Simulation summary

formula  symmetry  system  method  calculated band-gap energy [eV]  experiment
rocksalt indium monophosphide  No. 225  -  PBEsol+D3  0.00  InP (phase not stated): band gap 1.35 eV (direct, approximate)
HgHfF6  P42/mcm  -  HSE  5.41  -
Na2Mo6O17  Immm  -  r²SCAN  0.00  -
trigonal ordered In0.5Al0.5P  No. 156  biaxially strained by -1.5% in the (0001) plane  B3LYP  2.61  In0.5Al0.5P (alloy, F-43m): smallest direct gap 2.69 eV (film, 5 K)
tetragonal PbTiO3  P4mm  +1.5% uniaxial strain along [110]  r²SCANh  2.74  -
Ti3C2 MXene  No. 194  P = 6 GPa  GGA-PBEsol  0.00  -
RbO3Cl  R3m  on the lattice of RbO3Br  GGA-PBEsol  5.20  -
AlB3N3P  Cm  +3% biaxial strain in the (001) plane  GGA-PBE  1.12  -
Ca2MnAs2  P42/mcm  -  r²SCAN  0.89  -
PbGe2S3  P21/c  -  DD-RSH-CAM with spin-orbit coupling  1.69  -
trigonal ZnHgSTe  No. 156  -  HSE  0.59  -
gamma-TeO2  P212121  -  DD-RSH-CAM with spin-orbit coupling  5.16  TeO2 (amorphous): optical gap 3.37 eV
trigonal ordered CdS0.5Se0.5  No. 156  (11-20) surface plane, film 8.6 angstroms in thickness  PBEsol+D3(BJ)  1.64  -
2H-LiNbS2  P63/mmc  at 6 GPa  GW (G0W0 from PBE)  1.06  -
tetragonal WSiC2  No. 115  -  GGA-PBEsol  0.00  -
Cu4Al3  C2/m  -  r²SCAN  0.00  Cu4Al3 (monoclinic): band gap 0 eV (metallic, no gap)
tetragonal SnNa2As2  No. 115  -  HSE  0.00  -
half-Heusler NiHfSi  -  P = 8 GPa  GW (G0W0 from PBE)  1.36  -
orthorhombic ScHfMg2Ca2Ge4  No. 38  biaxially strained by +1.6% in the (001) plane  PBEsol+SOC  0.00  -
cubic K3BrO  No. 221  in the unit cell of K3AuO  DFT-LDA  0.72  -
trigonal AlCuAg2  No. 156  -  DFT-LDA  0.00  -
trigonal Ni2Sc3Te2  No. 164  -  r²SCAN  0.00  -
InB3N4  P-43m  -  GFN1-xTB (tight binding)  3.83  -
TaW3SiP  C2  -  HSE  0.00  -